| Formula | Space group | Functional | V/N [Å³ per atom] | lab value |
|---|---|---|---|---|
| Y3S5 | P21/c | r²SCAN+rVV10 | 21.4 | - |
| WO2Cl2 | Pmc2_1 | rVV10 | 24.0 | - |
| BN | P4_2/mmc | DFT-r2SCAN | 12.0 | BN (F-43m): volume = 5.91 Å³/atom (diffraction) |
| NaZr2BiTe2 | R-3m | DFT-HSE06 | 27.8 | - |